| Compound | Symmetry | Case | expt. | Functional | Remark | Result |
|---|---|---|---|---|---|---|
| amorphous Sn0.5Si0.3Ge0.2O2 | - | - | - | r2SCAN+rVV10 | a learned potential made the glass | isochoric specific heat capacity from harmonic phonons at 500 K 0.556 kJ/(kg K); isochoric specific heat capacity from harmonic phonons at 600 K 0.581 kJ/(kg K) |
| AlIn3P2Sb2 | Cm | - | - | OFR2 | - | energy of mixing ΔE_mix (reference states: Al2PSb and In2PSb, both in space group Cm) 4.894 meV per atom |
| BiCu3S3 | P212121 | neutral point defect V_{Cu} | - | r2SCAN meta-GGA | - | change in net spin moment caused by a single vacancy 0.00 μB |
| Zn6Ga5Al | C2/m | - | - | r2SCAN meta-GGA | - | imaginary part of the interband dielectric function at 0.5 eV 72; imaginary part of the interband dielectric function at 0.75 eV 36; imaginary part of the interband dielectric function at 1 eV 29; imaginary part of the interband dielectric function at 1.25 eV 29; imaginary part of the interband dielectric function at 1.5 eV 30; imaginary part of the interband dielectric function at 2 eV 34 |
| CaC4O4 | I41/amd | holes | - | r2SCAN+SOC | - | S (600 K, doping 1e+18 cm⁻³) 818 uV/K; S (600 K, doping 1e+19 cm⁻³) 619 uV/K; S (600 K, doping 1e+20 cm⁻³) 421 uV/K; S (600 K, doping 1e+21 cm⁻³) 221 uV/K |
| C14H18I2N2 | P21/c | - | - | r2SCAN+rVV10 | - | formation enthalpy -0.1 eV per atom |
| YVFe11 | Imm2 | - | - | r2SCAN meta-GGA | - | d ln μ/d ln V of the magnetic moment μ 0.69; bulk modulus 142 GPa |
| HfZrSe3Te | C2/m | 2D slab, 1 layer | - | HSE06+D3 | - | surface EA 5.0 eV |
| pyrite-type PtBi2 | Pa-3 | - | - | r2SCAN meta-GGA | - | bulk modulus K 93 GPa |
| H5IO6 | P21/c | - | - | r2SCAN+rVV10 shifted to the HSE06 gap | - | long-wavelength index of refraction 1.70; high-frequency relative permittivity 2.90; real refractive index (589 nm) 1.72; double refraction at long wavelengths 0.092; birefringence Δn at 589 nm 0.094; Abbe number (νd) 49 |
| Sn3Ge2S10 | P-3m1 | -2.4% biaxial strain in the (0001) plane | - | rev-vdW-DF2 | - | computed direct band gap 0.979 eV |
| Ti2FeSb | P21/m | - | - | r2SCAN meta-GGA | - | first-neighbor distance r(Ti–Fe) 2.45 Å; first-neighbor distance r(Fe–Sb) 2.77 Å |
| SrLa2SnO6 | R3 | - | - | HSE06+BSE | doubtful | binding energy of the lowest zero-momentum exciton 0.548 eV; lowest bright exciton energy 4.921 eV; BSE refractive index at 589 nm 2.059 |
| half-Heusler TiCoSb | F-43m | point defect O_{Sb} | - | r2SCAN with HSE06 band edges | - | full width at half maximum of the emission band at 300 K for hole capture at charge -2 0.23 eV |
| MgO | - | - | formation enthalpy = -601.7 kJ/mol (298.15 K, coarse-grained) | DFT-LDA | - | formation enthalpy -3.1 eV per atom |
| Ir2Pd3 | R-3m | - | - | r2SCAN meta-GGA | - | ρλ product along the least favorable axis 8.37 ×10⁻¹⁶ Ω m² |
| AgCoPdO4 | Imma | - | - | r2SCAN+SOC | - | spin splitting of the valence band 0.00 meV; VB spin-splitting coefficient α 0.00 eV Å; spin-orbit-induced spin splitting in the conduction band 0.00 meV; conduction band spin splitting parameter αc 0.00 eV Å |
| BaWTeO5F2 | P21/c | at 300 K | - | r2SCAN meta-GGA | - | median free path of the heat carriers 6.8 nm; median velocity of the phonons responsible for heat conduction 1.7 km/s; median τ of heat-carrying phonons 4.1 ps |
| MgIrF6 | R-3 | - | - | r2SCAN meta-GGA | - | stiffness matrix element C15 2.8 GPa |
| Sc8As4Se3 | C2/m | - | - | r2SCAN meta-GGA | - | bulk modulus K 82 GPa |
| C18H12N4O4 | P-1 | - | volume = 10.31 Å³/atom (298 K, diffraction) | r2SCAN+rVV10 | - | mean atomic volume 9 Å3/atom |
| RbCr(C2O4)2·2H2O | C2/m | - | - | r2SCAN+U | - | bandgap pressure coefficient αP -37.3 meV/GPa; computed slope of Eg versus the natural logarithm of volume 0.69 eV; computed change in the smallest direct energy gap per unit volumetric strain -1.19 eV; d ln μ/d ln V of the magnetic moment μ 0.02; bulk modulus 18.5 GPa |
| RaSiO3 | C2/c | - | - | r2SCAN meta-GGA | - | r2SCAN Boltzmann-transport lattice thermal conductivity κl along the best-conducting direction at 300 K 2.86 W m-1 K-1 |
| γ-Sr2GeSe4 | - | - | - | r2SCAN+rVV10 and r2SCAN | - | Fröhlich α (electrons) 1.64; electron polaron binding energy Ep 33 meV; m*_pol (electron) 0.60 m₀; average ħω_LO 20 meV |